Computed values

tetragonal Mg$_2$VCO$_2$ [I4/mmm, tetragonal] by r2SCAN, from the optical spectrum -> Drude plasma frequency 2.86 eV
KBa4Ti5O14F [P4/mmm] by r²SCAN -> n-type DOS effective mass 1.5 m_0, effective density of states at the conduction band edge at 300 K 4.7e+19 per cm³, E$_{CB2}$ − E$_{CB1}$ 0.00 eV, hole effective mass m$_p$* 1.7 m_0, m$_{dh}$* 2.4 m_0, effective valence band density of states (300 K) 9.3e+19 per cm³
orthorhombic YCrB$_4$ [Pbam, orthorhombic] by r²SCAN -> d(log moment)/d(log volume) 2.09, hydrostatic bulk modulus 202 GPa
triclinic Ir$_2$MoO$_7$ [P$\bar{1}$, triclinic] by r2SCAN+rVV10 -> mean atomic volume 11 Å^3/atom
tetragonal LaAu$_4$Al$_8$Ge [I4/mmm, tetragonal] by r²SCAN -> interband imaginary permittivity ε″ at 0.5 eV 84, interband imaginary permittivity ε″ at 0.75 eV 44, interband imaginary permittivity ε″ at 1 eV 19, interband imaginary permittivity ε″ at 1.25 eV 13, interband imaginary permittivity ε″ at 1.5 eV 11, interband imaginary permittivity ε″ at 2 eV 13
RuCuZn6 [Cmmm] by r²SCAN -> interband imaginary permittivity ε″ at 3 eV 20, interband imaginary permittivity ε″ at 5 eV 10
rock-salt MgTe, ε$_{biax}$ = +1.5% in the (111) plane by LAK -> calculated lowest direct band-gap energy E$_{dir}$ 2.525 eV [measured: unstrained MgTe (F-43m): band gap 3.6 eV]
wurtzite AlN, complex of Ge on the Al site and Zr on the Al site (Ge$_\text{Al}$–Zr$_\text{Al}$) by r²SCAN -> metastable (1+/2+) defect level above the top of the valence band 3.38 eV, metastable (0/1+) defect level above the top of the valence band 3.21 eV